Calculated properties

c-BN by LAK → elastic stiffness constant C33 825 GPa, elastic stiffness constant C44 465 GPa, elastic stiffness constant C66 465 GPa; vs experimental value: C44 = 480 GPa
rhombohedral HgMg₄S₅ (R3m, no. 160), V_Hg defect by r²SCAN with HSE06 band edges (remark: further charges may be stable) → N_unpaired (q = +2) 0.00, N_unpaired (q = 0) 0.00, N_unpaired (q = -1) 1, N_unpaired (q = -2) 0.00
orthorhombic RbCN (Pmmn, no. 59), on the lattice of KCN by PBEsol → static dielectric constant κ 3.9
YAgZn4 (P6/mmm) by r2SCAN (remark: metallic, and in good metals electrons carry most of the heat) → electronic contribution to the thermal conductivity at 300 K (Wiedemann–Franz law) 37 W/m-K, B/G 2.25, longitudinal wave speed cL 4.32 km s⁻¹, transverse wave speed cT 2.28 km s⁻¹, mean sound velocity vm 2.55 km s⁻¹, Debye temperature (ΘD) 292 K, κ_min 0.73 W/m-K
cubic ScLuLa₆O₂ (Fm3̄m, no. 225) by MACE-MPA-0 (machine-learned potential) → softest optical mode frequency at q = 0 (negative if unstable) -25.40 cm⁻¹
rhombohedral BiLi₆KO₆ (R3̄m, no. 166) by r2SCAN → ΔEf -1.89 eV/atom
monoclinic InMg₁₆Sr₂(001) surface (Cm, no. 8) by r2SCAN → specific surface energy 0.70 J/m2
VMn2Cd (Cmmm) by PBEsol (remark: doubtful) → total magnetic moment per atom 0.79 μB/atom